First-principles data

LaCuAl3 intermetallic (I4mm, No. 107) / r²SCAN, harmonic / upper-to-lower edge frequency ratio of the lowest phonon band gap (r2SCAN, 1 if no gap): 1.07 / ZPVE (r²SCAN): 37.5 meV atom⁻¹ / r2SCAN vibrational entropy at 298 K: 146.0 J/(mol K)
titanium cadmium nitride Ti4Cd2N (Fd-3m, No. 227) / r²SCAN+rVV10, harmonic / upper-to-lower edge frequency ratio of the lowest phonon band gap (r2SCAN, 1 if no gap): 1.03 / ZPVE (r²SCAN): 41.2 meV atom⁻¹ / r2SCAN vibrational entropy at 298 K: 196.7 J/(mol K)
Ta4BS5 (C2/m) / r²SCAN+rVV10, harmonic / upper-to-lower edge frequency ratio of the lowest phonon band gap (r2SCAN, 1 if no gap): 1.06 / ZPVE (r²SCAN): 49.7 meV atom⁻¹ / r2SCAN vibrational entropy at 298 K: 260 J/(mol K)
FeSi-type GeRu / r²SCAN, harmonic / upper-to-lower edge frequency ratio of the lowest phonon band gap (r2SCAN, 1 if no gap): 1 / ZPVE (r²SCAN): 35.9 meV atom⁻¹ / r2SCAN vibrational entropy at 298 K: 58.8 J/(mol K)
Al2Ta6O11 (P-3m1) / r²SCAN, harmonic / upper-to-lower edge frequency ratio of the lowest phonon band gap (r2SCAN, 1 if no gap): 1.03 / ZPVE (r²SCAN): 71.4 meV atom⁻¹ / r2SCAN vibrational entropy at 298 K: 331 J/(mol K)
barium palladium antimonide BaPd5Sb4 (I-4, No. 82), element: Ba / r²SCAN, harmonic / upper-to-lower edge frequency ratio of the lowest phonon band gap (r2SCAN, 1 if no gap): 1 / ZPVE (r²SCAN): 22.1 meV atom⁻¹ / r2SCAN vibrational entropy at 298 K: 432 J/(mol K) / mean vibration frequency of barium atoms with the r²SCAN meta-GGA: 57 cm-1 / r²SCAN average force constant of barium: 28 N/m / one-dimensional root-mean-square displacement of barium at 0 K from r2SCAN: 0.0487 Å
PbCl2-type calcium fluoride (CaF2) / r²SCAN, harmonic / upper-to-lower edge frequency ratio of the lowest phonon band gap (r2SCAN, 1 if no gap): 1 / ZPVE (r²SCAN): 47.5 meV atom⁻¹ / r2SCAN vibrational entropy at 298 K: 70.8 J/(mol K) [measured: CaF2 (fluorite, Fm-3m): standard entropy 68.6 J/(mol K) (298.15 K)]
palladium silver telluride Pd6Ag3Te (P2_1/m, No. 11) / r²SCAN, harmonic / upper-to-lower edge frequency ratio of the lowest phonon band gap (r2SCAN, 1 if no gap): 1 / ZPVE (r²SCAN): 22.7 meV atom⁻¹ / r2SCAN vibrational entropy at 298 K: 403 J/(mol K)
O16PdZn7 (R-3, No. 148) / harmonic phonons (r²SCAN, with PBEsol+U's Born charges) / upper-to-lower edge frequency ratio of the lowest phonon band gap (r2SCAN, 1 if no gap): 1.84 / ZPVE (r²SCAN): 65.9 meV atom⁻¹ / r2SCAN vibrational entropy at 298 K: 466 J/(mol K) / isochoric heat capacity at 298 K from r2SCAN harmonic lattice dynamics: 463 J/(mol K)
AlAsO4 (Cmmm) / r²SCAN, harmonic / upper-to-lower edge frequency ratio of the lowest phonon band gap (r2SCAN, 1 if no gap): 1 / ZPVE (r²SCAN): 91.0 meV atom⁻¹ / r2SCAN vibrational entropy at 298 K: 69.6 J/(mol K)
C54 TiSi2 (Fddd) / r²SCAN, harmonic / upper-to-lower edge frequency ratio of the lowest phonon band gap (r2SCAN, 1 if no gap): 1 / ZPVE (r²SCAN): 52.3 meV atom⁻¹ / r2SCAN vibrational entropy at 298 K: 61.2 J/(mol K) [measured: standard entropy 61.1 J/(mol K) (298.15 K)]
hafnium molybdenum silicide Hf5MoSi4 (P4/m, No. 83) / r²SCAN, harmonic / upper-to-lower edge frequency ratio of the lowest phonon band gap (r2SCAN, 1 if no gap): 1.16 / ZPVE (r²SCAN): 41.1 meV atom⁻¹ / r2SCAN vibrational entropy at 298 K: 284 J/(mol K)
ThTi2O6 (C2/m), element: Th / r²SCAN, harmonic / upper-to-lower edge frequency ratio of the lowest phonon band gap (r2SCAN, 1 if no gap): 1 / ZPVE (r²SCAN): 67.0 meV atom⁻¹ / r2SCAN vibrational entropy at 298 K: 177.3 J/(mol K) / mean vibration frequency of thorium atoms with the r²SCAN meta-GGA: 111 cm-1 / r²SCAN average force constant of thorium: 277 N/m / one-dimensional root-mean-square displacement of thorium at 0 K from r2SCAN: 0.0324 Å
TaZn5 intermetallic (Cmmm, No. 65), element: Zn / r²SCAN, harmonic / upper-to-lower edge frequency ratio of the lowest phonon band gap (r2SCAN, 1 if no gap): 1 / ZPVE (r²SCAN): 26.7 meV atom⁻¹ / r2SCAN vibrational entropy at 298 K: 216.6 J/(mol K) / mean vibration frequency of zinc atoms with the r²SCAN meta-GGA: 146 cm-1 / r²SCAN average force constant of zinc: 90 N/m / one-dimensional root-mean-square displacement of zinc at 0 K from r2SCAN: 0.0448 Å
TiFe intermetallic (Pm-3m, No. 221) / r²SCAN, harmonic / upper-to-lower edge frequency ratio of the lowest phonon band gap (r2SCAN, 1 if no gap): 1 / ZPVE (r²SCAN): 46.3 meV atom⁻¹ / r2SCAN vibrational entropy at 298 K: 45.4 J/(mol K) [measured: standard entropy 52.7 J/(mol K)]
AsO3Sc (Pnma, No. 62) / r²SCAN, harmonic / upper-to-lower edge frequency ratio of the lowest phonon band gap (r2SCAN, 1 if no gap): 1 / ZPVE (r²SCAN): 62.9 meV atom⁻¹ / r2SCAN vibrational entropy at 298 K: 95.0 J/(mol K)
molybdenum dioxide (MoO2) (Pnma, No. 62) / r²SCAN, harmonic / upper-to-lower edge frequency ratio of the lowest phonon band gap (r2SCAN, 1 if no gap): 1.06 / ZPVE (r²SCAN): 78.3 meV atom⁻¹ / r2SCAN vibrational entropy at 298 K: 43.8 J/(mol K) [measured: MoO2 (P21/c): standard entropy 46.29 J/(mol K) (298.15 K, evaluated compilation)]
As4S3Sc8 (C2/m, No. 12) / r²SCAN, harmonic / upper-to-lower edge frequency ratio of the lowest phonon band gap (r2SCAN, 1 if no gap): 1 / ZPVE (r²SCAN): 37.6 meV atom⁻¹ / r2SCAN vibrational entropy at 298 K: 424 J/(mol K)
TiTaPd6 intermetallic (P6_3/mmc, No. 194) / r²SCAN, harmonic / upper-to-lower edge frequency ratio of the lowest phonon band gap (r2SCAN, 1 if no gap): 1 / ZPVE (r²SCAN): 27.4 meV atom⁻¹ / r2SCAN vibrational entropy at 298 K: 282.4 J/(mol K)
Mg6NiO8 (Fm-3m) / r²SCAN, harmonic / upper-to-lower edge frequency ratio of the lowest phonon band gap (r2SCAN, 1 if no gap): 1 / ZPVE (r²SCAN): 77.7 meV atom⁻¹ / r2SCAN vibrational entropy at 298 K: 195 J/(mol K)
mercury antimonide HgSb2 (P-3m1, No. 164) / r²SCAN, harmonic / upper-to-lower edge frequency ratio of the lowest phonon band gap (r2SCAN, 1 if no gap): 1.22 / ZPVE (r²SCAN): 14.4 meV atom⁻¹ / r2SCAN vibrational entropy at 298 K: 160.2 J/(mol K)
tetragonal LaC2 (I4/mmm) / r²SCAN, harmonic / upper-to-lower edge frequency ratio of the lowest phonon band gap (r2SCAN, 1 if no gap): 2.02 / ZPVE (r²SCAN): 73.6 meV atom⁻¹ / r2SCAN vibrational entropy at 298 K: 72.0 J/(mol K) [measured: standard entropy 17 cal/(mol K) (298 K)]
iron gallium germanide Fe3GaGe2 (P6/mmm, No. 191) / r²SCAN, harmonic / upper-to-lower edge frequency ratio of the lowest phonon band gap (r2SCAN, 1 if no gap): 1 / ZPVE (r²SCAN): 37.4 meV atom⁻¹ / r2SCAN vibrational entropy at 298 K: 172.2 J/(mol K)
Ca3MgPd2Ag (Cmcm) / r²SCAN, harmonic / upper-to-lower edge frequency ratio of the lowest phonon band gap (r2SCAN, 1 if no gap): 1.09 / ZPVE (r²SCAN): 24.8 meV atom⁻¹ / r2SCAN vibrational entropy at 298 K: 274.4 J/(mol K)
chalcopyrite magnesium germanium phosphide (MgGeP2) / r²SCAN, harmonic / upper-to-lower edge frequency ratio of the lowest phonon band gap (r2SCAN, 1 if no gap): 1 / ZPVE (r²SCAN): 47.2 meV atom⁻¹ / r2SCAN vibrational entropy at 298 K: 100.4 J/(mol K)
B3CuS3Se (C2/m, No. 12) / r²SCAN, harmonic / upper-to-lower edge frequency ratio of the lowest phonon band gap (r2SCAN, 1 if no gap): 1.12 / ZPVE (r²SCAN): 73.9 meV atom⁻¹ / r2SCAN vibrational entropy at 298 K: 149.6 J/(mol K)
BGdMgO4 (Pnma, No. 62) / harmonic phonons (r²SCAN, with PBEsol's Born charges) / upper-to-lower edge frequency ratio of the lowest phonon band gap (r2SCAN, 1 if no gap): 1.06 / ZPVE (r²SCAN): 85.2 meV atom⁻¹ / r2SCAN vibrational entropy at 298 K: 108.5 J/(mol K) / isochoric heat capacity at 298 K from r2SCAN harmonic lattice dynamics: 116.9 J/(mol K)
AlB2-type DyGa2, element: Ga / r²SCAN, harmonic / upper-to-lower edge frequency ratio of the lowest phonon band gap (r2SCAN, 1 if no gap): 1 / ZPVE (r²SCAN): 25.6 meV atom⁻¹ / r2SCAN vibrational entropy at 298 K: 117.6 J/(mol K) / mean vibration frequency of gallium atoms with the r²SCAN meta-GGA: 160 cm-1 / r²SCAN average force constant of gallium: 132 N/m / one-dimensional root-mean-square displacement of gallium at 0 K from r2SCAN: 0.0455 Å
calcium mercury zinc sulfide Ca2HgZnS4 (I-42m, No. 121), element: Zn / r²SCAN, harmonic / upper-to-lower edge frequency ratio of the lowest phonon band gap (r2SCAN, 1 if no gap): 1.05 / ZPVE (r²SCAN): 33.6 meV atom⁻¹ / r2SCAN vibrational entropy at 298 K: 280.8 J/(mol K) / mean vibration frequency of zinc atoms with the r²SCAN meta-GGA: 136 cm-1 / r²SCAN average force constant of zinc: 91 N/m / one-dimensional root-mean-square displacement of zinc at 0 K from r2SCAN: 0.0516 Å
ordered Cu2Te2.5S0.5 (Pmmn, No. 59), element: Cu / r²SCAN, harmonic / upper-to-lower edge frequency ratio of the lowest phonon band gap (r2SCAN, 1 if no gap): 1.33 / ZPVE (r²SCAN): 21.6 meV atom⁻¹ / r2SCAN vibrational entropy at 298 K: 219.5 J/(mol K) / mean vibration frequency of copper atoms with the r²SCAN meta-GGA: 114 cm-1 / r²SCAN average force constant of copper: 59 N/m / one-dimensional root-mean-square displacement of copper at 0 K from r2SCAN: 0.0552 Å
potassium tantalum oxide KTa3O8 (P2_1/c, No. 14) / r²SCAN, harmonic / upper-to-lower edge frequency ratio of the lowest phonon band gap (r2SCAN, 1 if no gap): 1.02 / ZPVE (r²SCAN): 67.8 meV atom⁻¹ / r2SCAN vibrational entropy at 298 K: 244 J/(mol K)
LiMo3N4 (R3m) / r²SCAN, harmonic / upper-to-lower edge frequency ratio of the lowest phonon band gap (r2SCAN, 1 if no gap): 1.02 / ZPVE (r²SCAN): 75.8 meV atom⁻¹ / r2SCAN vibrational entropy at 298 K: 115.2 J/(mol K)